Simulation summary

1. monoclinic SnAlY2 in P21/m, monoclinic: r²SCAN distance to the convex hull 58 meV atom⁻¹, cohesive energy per atom 4.48 eV per atom, total density of states (TDOS) at EF 0.65 per eV per atom, band-structure Sommerfeld coefficient γ_band 6.16 mJ/(mol K²), calculated density 5.09 g/cm3, heat of formation with spin-orbit effects included -0.709 eV per atom
2. monoclinic AuAgTe2 in C2/m, monoclinic: r2SCAN+rVV10 distance to the convex hull 63 meV atom⁻¹, cohesive energy per atom 3.01 eV per atom, total density of states (TDOS) at EF 0.37 per eV per atom, band-structure Sommerfeld coefficient γ_band 3.48 mJ/(mol K²), calculated density 9.33 g/cm3, heat of formation with spin-orbit effects included -0.008 eV per atom
3. monoclinic NbTa3CN3 in Pm, monoclinic: PBEsol+DMFT coefficient of the T-linear term in the electronic heat capacity 8.304 mJ/(mol K²)
4. hexagonal Co in P6/mmm, hexagonal: r²SCAN distance to the convex hull 102 meV atom⁻¹, cohesive energy per atom 4.63 eV per atom, total density of states (TDOS) at EF 0.74 per eV per atom, band-structure Sommerfeld coefficient γ_band 1.74 mJ/(mol K²), calculated density 9.06 g/cm3; vs lab value: Co (P63/mmc): cohesive energy = 425 kJ/mol (heat of atomisation), Sommerfeld coefficient = 4.73 mJ/(mol K²) (low-temperature specific heat); Co (α, hexagonal, P63/mmc): density = 8.9 g/cm³
5. a-Si0.183C0.606N0.211:H (29 at.% H, 1.940 g/cc): r2SCAN+rVV10 (remark: a learned potential made the glass) vibrational entropy at room temperature 0.953 k_B per atom, energy of zero-point motion 185 meV atom⁻¹
6. Sc3PtGaAl2Ge2 in Amm2: r²SCAN distance to the convex hull 5 meV atom⁻¹, cohesive energy per atom 4.87 eV per atom, total density of states (TDOS) at EF 0.46 per eV per atom, band-structure Sommerfeld coefficient γ_band 9.72 mJ/(mol K²), calculated density 6.33 g/cm3, heat of formation with spin-orbit effects included -0.915 eV per atom
7. Co5Si in P4/mmm, (101) surface, 5.0 Å film: PBEsol+DMFT coefficient of the T-linear term in the electronic heat capacity 139.38 mJ/(mol K²)
8. tetragonal ordered Ga0.5Al0.5N in I-42d, tetragonal: r²SCAN molar heat capacity at constant volume at 50 K 2.2 J/(mol K), molar heat capacity at constant volume at 100 K 9.2 J/(mol K), molar heat capacity at constant volume at 200 K 22.6 J/(mol K), molar heat capacity at constant volume at 298 K 32.2 J/(mol K), molar heat capacity at constant volume at 600 K 44.0 J/(mol K), molar heat capacity at constant volume at 1000 K 47.6 J/(mol K)
9. cubic Ga4Pd13Y6 in Im-3m, cubic: r²SCAN distance to the convex hull 12 meV atom⁻¹, cohesive energy per atom 4.79 eV per atom, total density of states (TDOS) at EF 0.41 per eV per atom, band-structure Sommerfeld coefficient γ_band 21.8 mJ/(mol K²), calculated density 8.57 g/cm3
10. tetragonal AuZr3 in P4/mmm, tetragonal: r²SCAN lowest zone-centre optic mode frequency (negative when imaginary) 80.04 cm^-1, mean linear expansion coefficient α at room temperature 9.210 ppm/K, thermodynamic Grüneisen parameter γth at room temperature 1.659, CP(T = 300 K) 99.92 J/(mol K), standard entropy at 298.15 K 165.68 J/(mol K)
11. orthorhombic Al10Mn2Zr in Cmcm, orthorhombic: r²SCAN distance to the convex hull 55 meV atom⁻¹, cohesive energy per atom 3.95 eV per atom, total density of states (TDOS) at EF 0.48 per eV per atom, band-structure Sommerfeld coefficient γ_band 14.8 mJ/(mol K²), calculated density 3.89 g/cm3
12. rhombohedral VN2S6 in R3, rhombohedral, (0001) plane strained biaxially by +2.25%, remaining dimensions unchanged: PBEsol+DMFT coefficient of the T-linear term in the electronic heat capacity 12.006 mJ/(mol K²)
13. hexagonal SnRhLu in P-62m, hexagonal: r²SCAN distance to the convex hull 0.0 meV atom⁻¹, cohesive energy per atom 5.27 eV per atom, total density of states (TDOS) at EF 0.53 per eV per atom, band-structure Sommerfeld coefficient γ_band 3.78 mJ/(mol K²), calculated density 10.97 g/cm3, heat of formation with spin-orbit effects included -0.923 eV per atom
14. tetragonal FeRu2Si in P4/mmm, tetragonal: r²SCAN distance to the convex hull 71 meV atom⁻¹, cohesive energy per atom 5.87 eV per atom, total density of states (TDOS) at EF 0.35 per eV per atom, band-structure Sommerfeld coefficient γ_band 3.32 mJ/(mol K²), calculated density 9.33 g/cm3
15. Ni3Sn in P63/mmc: PBEsol+DMFT coefficient of the T-linear term in the electronic heat capacity 7.032 mJ/(mol K²); vs lab value: Sommerfeld coefficient = 9 mJ/(mol K²) (from the heat capacity, on a polycrystal)
16. orthorhombic GaFe6B2 in Immm, orthorhombic: r2SCAN, harmonic, at constant volume r2SCAN harmonic phonon heat capacity at 298 K 189.9 J/(mol K)
17. tetragonal SnIn2IrBr in P4/mmm, tetragonal: r2SCAN+rVV10 distance to the convex hull 9 meV atom⁻¹, cohesive energy per atom 4.07 eV per atom, total density of states (TDOS) at EF 0.009 per eV per atom, band-structure Sommerfeld coefficient γ_band 0.10 mJ/(mol K²), calculated density 7.64 g/cm3, heat of formation with spin-orbit effects included -0.498 eV per atom
18. orthorhombic Nd3B2N4 in Immm, orthorhombic: r²SCAN distance to the convex hull 0.0 meV atom⁻¹, total density of states (TDOS) at EF 0.11 per eV per atom, band-structure Sommerfeld coefficient γ_band 2.34 mJ/(mol K²), calculated density 7.01 g/cm3; vs lab value: density = 7.15 g/cm³ (orthorhombic, single crystal, calculated from X-ray cell)
19. orthorhombic Al14GaZn in Amm2, orthorhombic: r²SCAN distance to the convex hull 34 meV atom⁻¹, cohesive energy per atom 3.38 eV per atom, total density of states (TDOS) at EF 0.37 per eV per atom, band-structure Sommerfeld coefficient γ_band 13.9 mJ/(mol K²), calculated density 3.34 g/cm3
20. Li3AsO4 in Pmn21: r²SCAN vibrational entropy at 50 K 4.8 J/(mol K), vibrational entropy at 100 K 21.6 J/(mol K), vibrational entropy at 200 K 69.6 J/(mol K), vibrational entropy at 298 K 117.6 J/(mol K), vibrational entropy at 600 K 231.2 J/(mol K), vibrational entropy at 1000 K 326.4 J/(mol K)
21. La2AgZn6 in Fm-3m: r²SCAN distance to the convex hull 94 meV atom⁻¹, cohesive energy per atom 2.44 eV per atom, total density of states (TDOS) at EF 0.82 per eV per atom, band-structure Sommerfeld coefficient γ_band 17.37 mJ/(mol K²), calculated density 7.00 g/cm3
22. PdCu in R-3m: PET-OMAD-S (machine-learned potential) mean linear expansion coefficient α at room temperature 13.04 ppm/K, linear thermal expansivity normal to the c-axis at room temperature 12.44 ppm/K, CTE ∥ c at room temperature 14.23 ppm/K, thermodynamic Grüneisen parameter γth at room temperature 2.239, CP(T = 300 K) 48.68 J/(mol K), standard entropy at 298.15 K 68.88 J/(mol K)
23. CaV3O6 in P42/nmc: r2SCAN+U distance to the convex hull 44 meV atom⁻¹, total density of states (TDOS) at EF 0.14 per eV per atom, band-structure Sommerfeld coefficient γ_band 3.4 mJ/(mol K²), calculated density 4.61 g/cm3
24. monoclinic IrHf2Ge2 in C2/m, monoclinic: r²SCAN distance to the convex hull 42 meV atom⁻¹, cohesive energy per atom 6.29 eV per atom, total density of states (TDOS) at EF 0.44 per eV per atom, band-structure Sommerfeld coefficient γ_band 5.15 mJ/(mol K²), calculated density 13.07 g/cm3, heat of formation with spin-orbit effects included -0.771 eV per atom
25. monoclinic Bi3LaS6 in P21/m, monoclinic: r2SCAN+rVV10 vibrational entropy at 50 K 59 J/(mol K), vibrational entropy at 100 K 144 J/(mol K), vibrational entropy at 200 K 280 J/(mol K), vibrational entropy at 298 K 371 J/(mol K), vibrational entropy at 600 K 540 J/(mol K), vibrational entropy at 1000 K 666 J/(mol K)
26. Zr2Zn3In3 in Pmmm: r²SCAN distance to the convex hull 10 meV atom⁻¹, cohesive energy per atom 3.23 eV per atom, total density of states (TDOS) at EF 0.27 per eV per atom, band-structure Sommerfeld coefficient γ_band 5.12 mJ/(mol K²), calculated density 7.87 g/cm3
27. cubic CoFeVTi in F-43m, cubic, -1.6% (001) biaxial strain: PBEsol+DMFT coefficient of the T-linear term in the electronic heat capacity 30.984 mJ/(mol K²)
28. monoclinic Zr4N5 in C2/m, monoclinic: r2SCAN, harmonic upper-to-lower edge frequency ratio of the lowest phonon band gap (r2SCAN, 1 if no gap) 1, vibrational zero-point energy at the r²SCAN level 66.4 meV atom⁻¹, vibrational entropy S_vib at 298 K (r2SCAN) 162.0 J/(mol K)
29. monoclinic Cu2Zr2P3 in C2/m, monoclinic: r²SCAN distance to the convex hull 79 meV atom⁻¹, cohesive energy per atom 5.11 eV per atom, total density of states (TDOS) at EF 0.34 per eV per atom, band-structure Sommerfeld coefficient γ_band 5.67 mJ/(mol K²), calculated density 6.01 g/cm3
30. BaCa4Mg in P4/mmm: r²SCAN distance to the convex hull 29 meV atom⁻¹, cohesive energy per atom 2.02 eV per atom, total density of states (TDOS) at EF 0.84 per eV per atom, band-structure Sommerfeld coefficient γ_band 11.88 mJ/(mol K²), calculated density 2.08 g/cm3
31. rhombohedral NiCo3 in R-3m, rhombohedral: r²SCAN distance to the convex hull 36 meV atom⁻¹, cohesive energy per atom 4.69 eV per atom, total density of states (TDOS) at EF 0.81 per eV per atom, band-structure Sommerfeld coefficient γ_band 7.60 mJ/(mol K²), calculated density 9.15 g/cm3
32. orthorhombic AlCa in Pbcm, orthorhombic: r²SCAN distance to the convex hull 14 meV atom⁻¹, cohesive energy per atom 3.11 eV per atom, total density of states (TDOS) at EF 0.71 per eV per atom, band-structure Sommerfeld coefficient γ_band 3.34 mJ/(mol K²), calculated density 2.15 g/cm3